First-principles data

## P-6m2 ZrTe(10-10) on F-43m CdTe(110)
r²SCAN+rVV10 results
remark: this method failed a lab check: work of separation
work of separation: 0.21 J/m²

## Zr2InC MAX phase
PBE results
lattice constant a: 3.366 Å
lattice constant c: 15.104 Å
experimental value: a = 3.34, c = 14.91 Å (MAX phase)

## Ge3 W1 Y1 (#194)
r²SCAN results
interband ε2 (3 eV): 26
interband ε2 (5 eV): 10

## La1 Pt2 Si1 (#63)
r²SCAN results
shear modulus: 30.3 GPa
Young's modulus: 84.4 GPa
Poisson ratio: 0.39
density: 11.6 g/cm³
hydrostatic bulk modulus: 133 GPa
universal anisotropy index: 0.93

## Cs1 Hg1 N3 O6 (#146), (0001) in-plane biaxial strain of -3%
HSE06+BSE results
binding energy of the lowest direct exciton: 1.998 eV
energy of the lowest bright exciton: 2.906 eV

## In3P2As (Cm)
rVV10 results
remark: doubtful: it includes the strain energy of another functional's geometry
formation energy: -0.19 eV/atom

## Co1 Fe1 Sn1 Ta1 (#216)
r²SCAN results
mean Bader charge (Ta): 1.02 e
mean Bader charge (Fe): -0.50 e
mean Bader charge (Co): -0.54 e
mean Bader charge (Sn): 0.02 e

## cubic AgCl(111) covered by trigonal Ag2BaS2(0001)
r²SCAN+rVV10 results
work of separation: 0.93 J/m²
shortest distance across: 2.41 Å
interface dipole: -0.96 eV

## C13H19NO4S (#4)
HSE06 results
calculated band gap: 4.87 eV

## C7H17NO2Si (#4)
HSE06 results
calculated band gap: 6.53 eV

## La2Pt6Sn (C2/m)
r²SCAN results
elastic constant (C44): 31.3 GPa
elastic constant (C55): 40.4 GPa
elastic constant (C66): 57.3 GPa
elastic constant (C15): 6.4 GPa
elastic constant (C25): -10.2 GPa
elastic constant (C35): 6.1 GPa

## Au1 Pd5 Sc4 (#12)
r²SCAN results
unscreened plasma energy of free electrons: 4.14 eV
least unscreened plasma energy over polarisations: 3.57 eV
lowest plasmon: 10.66 eV
plasmonic quality −ε1/ε2 at 633 nm: 0.11
sunlight absorbed by an opaque piece: 42 %
daylight through a 10 nm film: 37 %

## Ir2SbAsS2 (P21)
HSE06 results
mean distance from Sb to its 4 nearest neighbours: 2.521 Å
mean distance from As to its 4 nearest neighbours: 2.441 Å

## Cu1 In1 (#12)
PBEsol results
phonon-limited resistivity at 300 K: 6.8 μΩ cm

## ZnAl2O4 spinel (Fd-3m)
vdW-DF-cx results
volume: 9.5 Å³/atom
experimental value: volume = 9.44 Å³/atom (diffraction)

## Nb2 Ti1 Zn1 (#123)
r²SCAN results
volume: 16.6 Å³/atom

## F1 Li1 O4 S1 Zn1 (#62)
r²SCAN results
isochoric specific heat at 298 K: 0.744 J/(g K)

## Ba1 C2 Mg1 O6 (#148), oxygen vacancy
r²SCAN with HSE06 band edges results
transition level above valence band (+2/+1): 2.05 eV
transition level below conduction band (+2/+1): 4.20 eV
transition level above valence band (+1/0): 2.53 eV
transition level below conduction band (+1/0): 3.73 eV
transition level above valence band (0/-1): 5.48 eV
transition level below conduction band (0/-1): 0.77 eV

## B1 N4 Sc3 (#44)
r²SCAN results
density: 3.374 g/cm³
mean distance to the nearest neighbour: 1.839 Å
lattice constant a: 3.186 Å
lattice constant b: 10.08 Å
lattice constant c: 6.184 Å
mean distance from the B site to its 3 nearest neighbours: 1.664 Å

## HgInAlSe4 (I-4)
AMSET without the carriers' screening of phonons (r²SCAN's bands fitted to HSE06's, with spin-orbit coupling) results
mobility of holes at 600 K by AMSET: 9 cm²/(V s)
peak power factor with holes at 600 K by AMSET: 4.2 μW/(cm K²)
Seebeck coefficient with 10¹⁹ holes per cm³ at 600 K by AMSET: 333 μV/K
peak figure of merit with holes at 600 K for an assumed lattice: 0.17
mobility of holes at 600 K by AMSET along the second-best axis: 10 cm²/(V s)
rate at which polar phonons scatter holes in the pure crystal at 600 K: 228.9 per ps

## In3 S2 Se2 (#166)
r²SCAN+rVV10 results
contrast of the reflectance between polarisations at 555 nm: 2 points

## C5H4CuN2O4 (P21/c)
r²SCAN+rVV10 results
exfoliation energy: 49.2 meV/Å²
exfoliation energy: 59 meV/atom
layer ionisation energy: 4.21 eV
layer electron affinity: 3.21 eV

## Ba6 F1 Ge2 N1 (#14), CB electrons
HSE06+SOC results
Seebeck coefficient at 900 K (doping 1e+18 per cm³): -248 μV/K
Seebeck coefficient at 900 K (doping 1e+19 per cm³): -392 μV/K
Seebeck coefficient at 900 K (doping 1e+20 per cm³): -226 μV/K
Seebeck coefficient at 900 K (doping 1e+21 per cm³): -100 μV/K

## monoclinic ZrO2, scandium-nitrogen pair (Sc_Zr–N_O)
HSE06 results
remark: N_O–Sc_Zr(+4) may not be converged
net spin moment (charge +4): 0 μB